DFT (r2SCAN) predicts that Ba2MgSi2O7 [C2/c] has a hole mass 14° off the bc-plane normal of 2.7 m_0, a b-axis hole mass m_h,b of 6.0 m_0 and a hole effective mass m_h* at 14° from [001] of 18 m_0.
hybrid DFT (HSE06) gives Pt₃Ir₂P₁₀ [P2₁/c] a computed minimum vertical gap between the valence and conduction bands of 1.66 eV and a computed E_gap with SO coupling of 1.46 eV.
r2SCAN shifted to the HSE06 gap predicts that Pb4SnF10 [R-3m] has a long-wavelength refractive index of 1.83, a clamped-ion dielectric permittivity ε(∞) of 3.34, a refractive index at 589 nm of 1.87, a static electronic birefringence of 0.000, a Δn at 589 nm of 0.001 and an Abbe coefficient of 30.
r2SCAN+rVV10 predicts that C₁₄H₁₇BrCl₂N₂S [P1̄] has an average QTAIM atomic volume of C of 9.3 Å^3, an average QTAIM atomic volume of H of 6.0 Å^3, an average QTAIM atomic volume of N of 15.0 Å^3, an average QTAIM atomic volume of S of 24.7 Å^3, an average QTAIM atomic volume of Br of 44.5 Å^3 and an average QTAIM atomic volume of Cl of 29.7 Å^3.
DFT (r2SCAN) predicts that Ni5PtAl6 [Cmmm] has a reflectance at a wavelength of 450 nm of 47 %, a reflectance at a wavelength of 550 nm of 38 %, a reflectance at a wavelength of 633 nm of 34 % and a reflectance at a wavelength of 650 nm of 35 %.
r2SCAN+rVV10 predicts that LaSeS [P2₁/c] has a formation energy per atom of -2.13 eV atom⁻¹.
r2SCAN+rVV10 gives a film of Au(111) (Fm3̄m) on Cu₂ZnGeSe₄(103) (I4̄2m) (remark: this method failed a lab check: work of separation) a work of separation of 0.909 J m⁻².
hybrid DFT (HSE06) predicts that V₃FeO₈ [P1̄] has a computed minimum vertical gap between the valence and conduction bands of 2.37 eV.
DFT (r2SCAN) predicts that ZnBe2Se3 [Cc] has a root mean square displacement (RMSD) of Se along the crystallographic a axis at 298 K of 0.080 Å, a √⟨u_b²⟩ of Se at 298 K of 0.080 Å and an rms displacement of Se along c at 298 K of 0.082 Å.
DFT (r2SCAN) gives In₂Ni₄Y₃ [C2/m] a G-modulus of 33.3 GPa, an E of 89.3 GPa, a Poisson's ratio (μ) of 0.34, a density ρ of 6.98 g/cm^3, a K of 90.6 GPa and an elastic anisotropy (universal index) of 0.51.
hybrid DFT (HSE06) predicts that GaAgSeTe [Cc] (at 1.5 gigapascals) has a wavenumber of the lowest-lying optical phonon at the Brillouin zone centre (negative if imaginary) of 28.85 cm-1.
r2SCAN+rVV10 predicts that WZ indium(III) phosphide has a computed band gap of 1.13 eV. Experimentally, InP (P63mc) has a band gap of 1.42 eV (nanostructure, 300 K, photoluminescence).
r2SCAN+rVV10 with HSE06 band edges gives Ag-site vanadium in AgBaTeF [P4/nmm] a 0–0 transition energy for hole capture starting from charge state 0 of 1.40 eV, a relaxation energy for hole capture in charge state 0 of 0.31 eV, an avg. phonon energy (h⁺ capture at q = 0) of 14 meV, a lower limit on the Huang–Rhys factor for hole capture by a center of charge 0 of 23.0, a classical activation energy for non-radiative capture of a hole by the defect with charge 0 of 0.96 eV and a vertical emission energy for radiative hole capture by the 0 state of 1.09 eV.
r2SCAN and PBEsol+U predicts that LuCu2O4 [C2/c] has a static dielectric constant ε_0 of 15.6.
DFT (r2SCAN) predicts that AlGa₂Pd₄Sc [R3̄m] has an absolute value of eQV_zz/h at the gallium nucleus of 8.53 MHz, a highest Ga NQR frequency of 4.26 MHz, a main component V_zz of the EFG tensor at Al of -0.87 ×10²¹ V/m², an EFG asymmetry parameter η at the Al site of 0.00, an absolute value of eQV_zz/h at the aluminum nucleus of 3.09 MHz and a highest Al NQR frequency of 0.928 MHz.
r2SCAN+U gives FeBaF₆ [I4/mmm] a CBM effective mass of 1.70 m_0.
r2SCAN+rVV10 gives C₂H₁₀Ga₂Ge₄N₂O₁₂ [P1̄] an elastic stiffness C11 of 102 GPa, an elastic stiffness C12 of 32.7 GPa, an elastic stiffness C13 of 45.1 GPa, an elastic stiffness C22 of 69.5 GPa, an elastic stiffness C23 of 23.4 GPa and an elastic stiffness C33 of 96.9 GPa.
RS-DDH gives SnTl₂F₂Cl₄ [C2/m] ((001) biaxial strain, ε = +2%) a computed band gap of 4.98 eV.
DFT (r2SCAN) gives Ga₃InAu₂ [P4̄m2] a formation energy per atom of -0.22 eV atom⁻¹.
PBEsol, with HSE06's band energies gives AgMg2AlTe4 [I-42m] an acoustic scattering fraction of the p-type resistivity ρ_ac/ρ (nearest 5%) of 5 %, a momentum relaxation time τ_m for holes of 32 fs, a c-axis hole mobility (tetragonal, trigonal or hexagonal crystal) of 95 cm2/V·s, a mobility of holes along the most favourable axis, computed using full matrix elements of 95 cm2/V·s, a thermopower magnitude at a hole density of 10¹⁸ cm⁻³ from the same model of 430 μV/K and a HSE06 valence-band density-of-states mass of 0.75 m_0.
r2SCAN+rVV10 gives diindium tritelluride [I4₁md] an E_above_hull of 39 meV per atom, a cohesive energy of 2.94 eV atom⁻¹, a density ρ of 5.03 g/cm^3 and a formation energy with SOC of -0.377 eV atom⁻¹. As measured, In2Te3 (F-43m) has a cohesive energy of 2.72 eV per atom (heats of formation), a density of 5.8 g/cm³ and a formation enthalpy of -47 kcal/mol (298 K).
DFT (r2SCAN) predicts that Y2NiRuAl [Imm2] has a wavelength of the dip in reflectivity of 630 nm and a R at the reflectance dip of 51 %.
MACE-MPA-0 (machine-learned potential) predicts that NiCuLaP₂ [I4̄m2] has a wavenumber of the lowest-lying optical phonon at the Brillouin zone centre (negative if imaginary) of 61.07 cm-1.
r2SCAN+rVV10 with HSE06 band edges predicts that GaSe on Mo0.75W0.25Se2 (remark: this method failed a lab check: barrier for holes) has a valence band offset (Mo₀.₇₅W₀.₂₅Se₂ relative to GaSe) of 0.836 eV.
r2SCAN+rVV10 gives AlPtBiSe₄ [P1̄] a V/N of 25.1 A^3/atom.
DFT (r2SCAN) predicts that CoCeGe₂ [Cmcm] has a computed band gap of 0.00 eV. Measurements on it find a band gap of 0 eV (a metal, no gap).
r2SCAN+rVV10 and r2SCAN predicts that thorium tritelluride [P2₁/m] has a Fröhlich α (electrons) of 0.664, an electron polaron binding energy of 11 meV, a polaron effective mass m*_p (electron) of 0.39 m_0, a hole polaron coupling constant (Froehlich alpha) of 0.732, a hole polaron binding energy of 12 meV and a polaronic hole mass of 0.88 m_0.
r2SCAN+U predicts that CuCa₂Po₄O₁₀Cl₂ [P1̄] has a main component V_zz of the EFG tensor at Ca of 2.71 ×10²¹ V/m², an EFG asymmetry parameter η at the Ca site of 0.72, an absolute value of eQV_zz/h at the calcium nucleus of 2.67 MHz, a highest Ca NQR frequency of 0.541 MHz, a main component V_zz of the EFG tensor at Cu of -11.6 ×10²¹ V/m² and an EFG asymmetry parameter η at the Cu site of 0.12.
DFT (r2SCAN) predicts that Au₁₁BaSi [C2/m] has a Ba 5p orbital occupancy per atom of 6.0, an occupied Ba 5p band centre relative to E_F of -13.61 eV, an Au 5d orbital occupancy per atom of 9.7, an occupied Au 5d band centre relative to E_F of -4.54 eV, a Si 3p orbital occupancy per atom of 3.1 and an occupied Si 3p band centre relative to E_F of -4.50 eV.
DFT (r2SCAN) gives tantalum metal [P6₃/mmc] a Ta 5d orbital occupancy per atom of 4.0 and an occupied Ta 5d band centre relative to E_F of -1.71 eV.
DFT-PBEsol predicts that RhMgNaH₆ [F4̄3m] has a wavenumber of the lowest-lying optical phonon at the Brillouin zone centre (negative if imaginary) of 146.5 cm-1, a mean high-frequency relative permittivity of 4.725, a static refractive index n(0) averaged over directions of 2.174 and an extraordinary minus ordinary refractive index of 0.000.
r2SCAN+U+rVV10 gives Mn₃Li₂I₈ [R3̄m] a m_h* (ab plane) of 1.3 m_0.